Calculated properties

B-vanadium pentoxide (C2/c) | DFT (r2SCAN) | computed direct gap Eg^dir 1.80 eV; vs expt.: V2O5 (Pmmn): smallest direct gap 2.3 eV (powder, diffuse reflectance)
hexagonal TlLuMg2O5 (P63/mmc) | hybrid DFT (HSE06) | computed direct gap Eg^dir 2.25 eV
tetragonal Li2InGaTe4 (I-42m) | HSEsol | computed direct gap Eg^dir 1.60 eV | ρ_calc 4.87 g/cm³ | ΔE vs. competing phases 14 meV atom⁻¹
infinite-layer SrCuO2 (P4/mmm) | r²SCANh | computed direct gap Eg^dir 2.25 eV | ρ_calc 5.81 g/cm³; vs expt.: SrCuO2 (Cmcm): band gap 1.42 eV (single crystal, 300 K, polarized absorption), density 5.32 g/cm³ (single crystal, X-ray density)
cubic Ru2VSb (Fm-3m) | DFT (r2SCAN) | computed direct gap Eg^dir 0.21 eV
Cr3O5 (C2/c) | DFT (PBE) | computed direct gap Eg^dir 0.24 eV
hexagonal K2NpF6 (P-62m) | DFT (r2SCAN) | computed direct gap Eg^dir 1.63 eV
hexagonal BaTiS3 (barium titanium sulfide) (P63mc) | HSEsol | computed direct gap Eg^dir 0.58 eV | ρ_calc 4.18 g/cm³ | ΔE vs. competing phases 7 meV atom⁻¹; vs expt.: BaTiS3 (hexagonal, P63cm): band gap 0.3 eV (approximate value)
orthorhombic TlBr (thallium bromide) (Cmcm) | hybrid DFT (HSE06) | computed direct gap Eg^dir 2.69 eV; vs expt.: TlBr (CsCl structure, Pm-3m): smallest direct gap 3.02 eV (4.2 K, X6+ to X6-)
tetragonal LiCd2AlS4 (I-42m) | hybrid DFT (HSE06) | computed direct gap Eg^dir 3.40 eV | ρ_calc 3.56 g/cm³
rhombohedral BaCa(CO3)2 (barium calcium carbonate) (R3m) | hybrid DFT (HSE06) | computed direct gap Eg^dir 5.90 eV
orthorhombic MgSiAs2 (magnesium silicon arsenide) (Pmc21) | DFT (r2SCAN) | computed direct gap Eg^dir 0.61 eV; vs expt.: MgSiAs2 (I-42d): band gap 1.83 eV